- Y$_{4}$CSe (P2/m, monoclinic): DFT (r2SCAN) electron population outside the atomic regions per formula unit 0.14
- Ti8Mo2Ir (C2/m): DFT (r2SCAN) unscreened Drude plasma frequency ħω_p 2.99 eV, lowest bare plasma energy over all polarisations 2.77 eV, lowest bulk plasmon energy 10.69 eV, solar absorptance of an opaque sample 40 %, VLT (10 nm film) 19 %, bandwidth of hyperbolic dispersion 0.00 eV
- Zr2PtGe2 (C2/m): DFT (r2SCAN) bulk modulus B$_{0}$ 155 GPa
- MgP$_{2}$ (P4$_{3}$2$_{1}$2, tetragonal), p-type transport: r2SCAN + spin-orbit coupling thermoelectric power at room temperature and a carrier density of 1e+18 cm⁻³ 657 μV K⁻¹, thermoelectric power at room temperature and a carrier density of 1e+19 cm⁻³ 459 μV K⁻¹, thermoelectric power at room temperature and a carrier density of 1e+20 cm⁻³ 268 μV K⁻¹, thermoelectric power at room temperature and a carrier density of 1e+21 cm⁻³ 103 μV K⁻¹
- Hf$_{3}$Pd$_{5}$ (P4/mmm, tetragonal): DFT (r2SCAN) N(E$_{F}$) with SOC 0.43 per eV per atom
- FeInNpO$_{6}$ (P4$_{2}$nm, tetragonal): r2SCAN+U electric field gradient V$_{zz}$ at Fe -1.63 ×10²¹ V/m², quadrupole asymmetry parameter for iron 0.85, electric field gradient V$_{zz}$ at In 4.53 ×10²¹ V/m², quadrupole asymmetry parameter for indium 0.42, abs(C$_{Q}$) for In 84.6 MHz, highest NQR transition frequency for In 13.9 MHz
- tetragonal TiAlN$_{2}$(001) [rock salt (100)]/hexagonal Ti$_{5}$Si$_{3}$(10$\bar{1}$0): r2SCAN+rVV10 separation work 3.60 J/m2, minimum distance across the interface d$_{min}$ 2.16 angstrom, work function difference (TiAlN$_{2}$ minus Ti$_{5}$Si$_{3}$) -2.00 eV
- DyAl$_{2}$PBr$_{6}$ (Cm, monoclinic): r2SCAN+rVV10 (remark: 4f levels left out) calculated band gap 1.50 eV
- C40 CrSi2 (P6222), -2.4% uniaxial strain along [0001]: DFT (r2SCAN) (remark: without LO-TO splitting) highest optical phonon frequency at Γ 512 cm⁻¹; vs measured: CrSi2 (P6222): highest zone-centre phonon 456 cm⁻¹ (the highest Raman-active mode, at 295 K, by Raman spectroscopy, on a single crystal)
- Hf7ZrO16 (P-42m): DFT (r2SCAN) total magnetic moment per atom 0.00 μ_B/atom
- In3GaSe6 (R3), on the lattice of In3GaS6: hybrid DFT (HSE06) calculated band gap 1.06 eV
- Ca$_{3}$B$_{6}$O$_{11}$(OH)$_{2}$ (P$\bar{1}$, triclinic): DFT (r2SCAN) mean atomic volume 9.4 Å³/atom
- FrFeVF6 (Imma): r2SCAN+U shortest V–F bond length 1.92 angstrom, shortest Fe–F bond length 2.00 angstrom, shortest Fr–F bond length 3.21 angstrom
- Mn$_{3}$Ni$_{12}$Cu (P4/mmm, tetragonal): DFT (r2SCAN) bulk modulus B$_{0}$ 195 GPa
- ordered SnTe$_{0.5}$S$_{1.5}$ (C2/m, monoclinic): r2SCAN and r2SCAN+rVV10 static dielectric constant κ 16.0
- BaSr2F8 (Cm): DFT (r2SCAN) spontaneous magnetization 0.13 T